1. TiN, uniaxial strain ε = +2.4% along [001]: r²SCAN electron-phonon resistivity at 300 K 19.2 μΩ·cm; vs experimental value: unstrained TiN (fcc, Fm-3m): resistivity 21.7 μΩ cm (293 K)
2. zinc blende TiC: r²SCAN (remark: doubtful) reciprocal of the direction-averaged inverse hole effective mass 0.912 mₑ
3. HgZnS2 in R3m, on the lattice of CdZnS2: HSE06@PBE calculated minimum direct energy gap 1.461 eV
4. SrMg2N2 in #164, uniaxial strain ε = +1.6% along [11-20]: HSE06@PBE calculated band gap 2.91 eV
5. RuNbN2 in #187: GGA-PBEsol mean density of states in a window of roughly ±0.2 eV centred on E_F 0.906 states/eV per atom, Fermi velocity averaged over the Fermi surface 2.566 10⁵ m/s, free-carrier plasma energy averaged over all directions 4.263 eV, in-plane Drude plasma frequency 4.055 eV, c-axis Drude plasma frequency 4.650 eV, orientationally averaged ρλ figure of merit 8.321 10⁻¹⁶ Ω m²
6. AgMn3Se4 in I-42m: r2SCAN+rVV10 ρ_calc 4.91 g/cm³, decomposition energy (negative if stable) 74 meV atom⁻¹, cohesive energy 3.70 eV/atom, density of states at the Fermi energy 0.31 per eV per atom
7. MgZnO2 in #8, -0.5% (010) biaxial strain: GGA-PBEsol (remark: doubtful) reciprocal of the direction-averaged inverse hole effective mass 0.897 mₑ
8. Hf3GeO8 in #71: r²SCAN (remark: doubtful: it includes the strain energy of another functional's geometry) E_f -3.33 eV/atom
9. Cs2NiBi2 in #63: r2SCAN+rVV10 volume 38.0 Å³/atom
10. α-Ta2C in P-3m1: GGA-PBEsol resistivity of a square wire of width 8 nm at room temperature 40.7 μΩ·cm
11. NiAs-type NiBi: r2SCAN+rVV10 current spin polarisation (positive for majority spin) 0.0 %, root-mean-square Fermi speed ⟨v_F²⟩^(1/2) 6.94 10⁵ m/s, smallest principal value of the plasma frequency tensor 5.69 eV, ρλ product 9.2 10⁻¹⁶ Ω m², (ρλ)_min (best transport axis) 8.3 10⁻¹⁶ Ω m², ρ_0λ along the worst transport axis 11.5 10⁻¹⁶ Ω m²
12. CsCl-type CsI in #221: GGA-PBEsol (remark: without LO-TO splitting) maximum zone-center phonon frequency (no LO-TO splitting) 58 cm-1; vs experimental value: highest zone-centre phonon 63.71 cm⁻¹ (measured phonon dispersion)
13. AuCu3-type ScIn3: PET-OMAD-S (machine-learned potential) volume 22.0 Å³/atom; vs experimental value: volume 22.18 Å³/atom (diffraction)
14. Ga4As3N in #215: GGA-PBEsol calculated band gap 0.00 eV
15. SrB2C4 in #38: r²SCAN ρ_calc 3.03 g/cm³, decomposition energy (negative if stable) -32 meV atom⁻¹, cohesive energy 6.68 eV/atom
16. BaHf2O5 in #65: r²SCAN calculated band gap 3.80 eV